Calculated properties

When an Al_Ti center in tetragonal perovskite barium metatitanate is calculated with r2SCAN with HSE06 band edges (remark: By its imaginary polar vibration the perfect crystal would distort at 0 K, and these numbers are for the undistorted form), the luminescence band width at room temperature for capture of an electron by the defect with charge 0 is 0.60 eV.

When monoclinic Na₂AgOsCl₈ (space group #10) is calculated with r2SCAN+rVV10, the mean atomic spin moment of osmium including its induced spin density is 2.9 μB.

We ran HSEsol on monoclinic C₂₄H₁₄N₂O₂S₂ (space group #14) and found that its theoretical lowest direct bandgap is 1.603 eV. Experiment gives C24H14N2O2S2 (P21/c) an optical gap of 1.8 eV (film, UV-Vis absorption).

We ran r2SCAN+DMFT at 600 K with a fixed double counting on Ti2CrMn2C2 (space group I4/mmm) (double counting: fixed, bands: r2scan, kelvin: 600) and found that its magnetic-ion character at the poorer band edge in DMFT, set to 0 if gapless or if a wide band determines the gap is 0.00 %.